Simulation summary

CaSrLi2Br6 in R3 / HSE06 / calculated direct band gap: 5.89 eV / calculated fundamental gap including spin–orbit effects: 5.74 eV / calculated direct band gap with SOC: 5.74 eV
CuTbCaSe2S in Cmcm / HSE06 (remark: 4f levels left out) / calculated direct band gap: 2.23 eV
MgCuNaS2 in P2/c / HSE06 / calculated direct band gap: 3.77 eV / calculated fundamental gap including spin–orbit effects: 3.58 eV
InZnAsTe in R3m / r2SCANh / calculated direct band gap: 1.08 eV / calculated fundamental gap including spin–orbit effects: 0.88 eV / ρ: 5.59 g/cm^3 / formation energy with respect to competing phases: 12 meV/atom
CoAsP in P2_1/c / HSE06 / calculated direct band gap: 0.83 eV / calculated fundamental gap including spin–orbit effects: 0.72 eV
WLi2Br6 in R-3 / r2SCAN+U+rVV10 / calculated direct band gap: 1.47 eV / calculated fundamental gap including spin–orbit effects: 1.19 eV
Mg2AsPO7 in Cm / r2SCAN / calculated direct band gap: 5.20 eV
In2HgIBr in C2/m / r2SCAN+rVV10 / calculated direct band gap: 0.93 eV / calculated fundamental gap including spin–orbit effects: 0.47 eV
YBaLiO3 in Cmcm / HSE06 / calculated direct band gap: 4.74 eV / calculated fundamental gap including spin–orbit effects: 4.53 eV
MnSrLi2Cl8 in P-1 / HSE06 / calculated direct band gap: 1.75 eV
orthorhombic MoO3 / HSE06 / calculated direct band gap: 4.24 eV; vs lab value: MoO3 (orthorhombic alpha-MoO3, Pnma): smallest direct gap = 3.2 eV (nanostructure, diffuse reflectance spectroscopy)
Li2In2GeSe6 in Cc, on the r2SCAN+rVV10 structure / DD-r2SCANH with spin-orbit coupling / calculated direct band gap: 2.52 eV; vs lab value: band gap = 2.3 eV
α-Al2O3 in R-3c / HSE06 / calculated direct band gap: 8.10 eV; vs lab value: band gap = 9.0 eV (α (corundum), approximate value)
MnCdMgTe3 in P3m1 / HSE06 / calculated direct band gap: 2.48 eV / calculated fundamental gap including spin–orbit effects: 2.30 eV
SnS2C2N2 in P-1 / HSE06 / calculated direct band gap: 3.24 eV / calculated fundamental gap including spin–orbit effects: 3.14 eV; vs lab value: optical gap = 3.37 eV (powder, diffuse reflectance)
ZrCuSiAs-type LaZnAsO in P4/nmm / HSE06 / calculated direct band gap: 1.29 eV; vs lab value: band gap = 1.5 eV (tetragonal ZrCuSiAs-type, quoted from earlier work)